{"compound": "V2MoFe", "space_group": "Fm-3m", "method": "DFT (PBEsol)", "atomic volume [A^3/atom]": 13}
{"compound": "RbMgAsBr6", "space_group": "P312", "method": "DFT (PBEsol)", "atomic volume [A^3/atom]": 34}
{"compound": "HfNi4P4", "space_group": "P4/mmm", "method": "DFT (r2SCAN)", "atomic volume [A^3/atom]": 14}
{"compound": "YRu2IrB", "space_group": "P4/mmm", "method": "DFT (r2SCAN)", "atomic volume [A^3/atom]": 15}
{"compound": "Sc5ZnIn3", "space_group": "P6_3/mcm", "method": "DFT (r2SCAN)", "atomic volume [A^3/atom]": 22}
{"compound": "CuO", "space_group": "Cmce", "system": "started as Cmce", "method": "rev-vdW-DF2", "atomic volume [A^3/atom]": 10, "expt.": "CuO (C2/c): volume = 10.13 Å³/atom (diffraction)"}
{"compound": "GaIn2As2Sb", "space_group": "I-4m2", "method": "DFT (PBEsol)", "atomic volume [A^3/atom]": 28}
{"compound": "Sr2RuFeO6", "space_group": "C2/m", "system": "-0.5% uniaxial strain along [100]", "method": "PET-OMat-S (machine-learned potential)", "atomic volume [A^3/atom]": 12}
{"compound": "C19H14O3", "space_group": "P-1", "method": "r²SCAN+rVV10", "atomic volume [A^3/atom]": 10}
{"compound": "Cu2Al2STe3", "space_group": "C2", "method": "mBEEF", "atomic volume [A^3/atom]": 25}
{"compound": "Ce3Si2S8I", "space_group": "C2/c", "method": "DFT (r2SCAN)", "atomic volume [A^3/atom]": 25, "expt.": "volume = 24.08 Å³/atom (diffraction)"}
{"compound": "SmBiAl2Mo2O12", "space_group": "P2_1", "method": "r²SCAN+U", "atomic volume [A^3/atom]": 11}